We ran r2SCAN+rVV10 on Rb<sub>2</sub>TiSe<sub>3</sub> (space group Cmcm) and found that its mass per unit volume is 4.01 g/cm³ and its E<sub>coh</sub> per atom is 3.91 eV/atom. We ran anisotropic Eliashberg theory in r2SCAN on L1₁-ordered PtCu and found that its T<sub>c</sub> (anisotropic Eliashberg, r2SCAN) is 0.0 K. We ran r²SCAN on CaCoSi (space group P4/nmm) and found that its formation energy from the elements is -0.48 eV/atom. When antiperovskite La<sub>3</sub>InN is calculated with r²SCAN, the dimensionless electron–phonon coupling λ<sub>el</sub>-ph is 0.329 and the electronic mean free path ℓ at 300 K is 6.705 nm. When ordered Ga<sub>0.5</sub>Al<sub>0.5</sub>Sb (space group C222) is calculated with PBE+rVV10L, the V/N is 23.7 Å³ per atom. We ran GGA-PBEsol on AlB2-type niobium diboride (space group P6/mmm) and found that its Debye characteristic temperature from elastic data is 880.3 K. Experiment gives NbB2 (P6/mmm) a Debye temperature of 606 K (calorimetric, low-temperature heat capacity). We ran r2SCAN+D4 on CdI2-type hafnium(IV) telluride and found that its V/N is 31.5 Å³ per atom. We ran PBE0 on naquite (iron monosilicide) (under 8 GPa pressure) (remark: doubtful) and found that its theoretical minimum direct energy gap is 1.860 eV. Experiment gives FeSi (cubic FeSi (B20), P213) at ambient pressure a smallest direct gap of 0.07 eV (single crystal, 7 K, spectroscopic ellipsometry). We ran r2SCAN+rVV10 on a BaIn<sub>2</sub>GeTe<sub>6</sub>(110) slab (space group I422) and found that its surface energy is 0.32 J m-2. We ran GGA-PBEsol on NaCl-type potassium hydride and found that its ν<sub>VRH</sub> is 0.201, its v<sub>L</sub> (polycrystal) is 4.455 km/s, its transverse elastic wave velocity in the polycrystal is 2.724 km/s and its Debye characteristic temperature from elastic data is 321.2 K. When Ti<sub>5</sub>Ni<sub>4</sub> (space group P6<sub>3</sub>/mcm) is calculated with r²SCAN, the mass per unit volume is 6.28 g/cm³, the formation energy ΔE<sub>cp</sub> relative to the most competing phases is 99 meV atom⁻¹, the E<sub>coh</sub> per atom is 4.93 eV/atom and the N(E<sub>F</sub>) is 1.04 per eV per atom. When FeCoP (space group F-43m) is calculated with r²SCAN, the formation energy from the elements is -0.29 eV/atom.